Simulation summary

* Pb1 Pt1 Se1 Te1 (R3m): PET-OMAD-S (machine-learned potential) (remark: without LO-TO splitting) ω_max(Γ) 173 cm⁻¹
* chalcopyrite CuAlS2 (I-42d): r2SCAN D_calc 3.50 g/cc, E_compound − E_competing phases -62 meV/atom, energy of cohesion 4.32 eV atom⁻¹ [experimental value: density 3.45 g/cm³]
* K1 Li1 Te1 (P4/nmm): PBEsol incompressibility 21 GPa
* Ba (Im-3m), at 6 GPa: PBEsol (remark: doubtful) Fermi-surface average of v_F 4.650 10⁵ m/s
* Ag2 Cr1 Cs2 Se4 (Ibam): r2SCAN+rVV10 D_calc 5.49 g/cc, E_compound − E_competing phases 40 meV/atom, energy of cohesion 3.29 eV atom⁻¹
* CdAs2 (I4122), at 0.5 GPa: PBEsol (remark: without LO-TO splitting) ω_max(Γ) 255 cm⁻¹
* F6 Na1 Rb2 Rh1 (Fm-3m), on the lattice of K2NaRhF6: LDA effective mass of electrons 1.81 m_0
* As1 K1 S2 (R-3m): PBEsol Hill shear modulus 31.71 GPa, aggregate Young's modulus Y (VRH) 78.51 GPa, single-crystal elastic constant C11 98.24 GPa, single-crystal elastic constant C12 21.26 GPa, single-crystal elastic constant C13 29.96 GPa
* Mn1 Mo1 O6 Sr2 (P2_1/c): r2SCAN+U formation enthalpy -2.65 eV atom⁻¹
* SrCoN (Pbcm), double counting: following, kelvin: 600: PBEsol+DMFT at 600 K, paramagnetic DMFT gap in the paramagnetic phase 0.0 eV, DFT+DMFT mass enhancement factor 3.8, coefficient of the T-linear electronic heat capacity per formula unit in DMFT 31.4 mJ/(mol K²), largest screened local moment along one axis from paramagnetic DMFT 1.2 μ_B, largest instantaneous local magnetic moment along one axis from DMFT 1.79 μ_B
* N1 V1 W1 (P4/nmm): PBEsol lowest zone-center optical phonon frequency (negative if imaginary) 94.30 cm⁻¹
* K2CuP (Cmcm): r2SCAN+rVV10 D_calc 2.82 g/cc, E_compound − E_competing phases -30 meV/atom, energy of cohesion 2.81 eV atom⁻¹
* HgAlGaS4 (I-4): PET-OMAD-S (machine-learned potential) incompressibility 40 GPa
* Cl1 P1 Si1 (Pmn2_1): HSE06 theoretical band gap 3.14 eV
* CaC2-I, +1.5% uniaxial strain along [110]: PW91 cell volume per atom 16.3 A^3/atom [experimental value: unstrained CaC2 (P-1): volume 16.32 Å³/atom (diffraction)]
* TaNbN2 (P-6m2), 2 + 2 superlattice: r2SCAN density of states within about 0.4 eV of the Fermi energy 0.072 states/eV per atom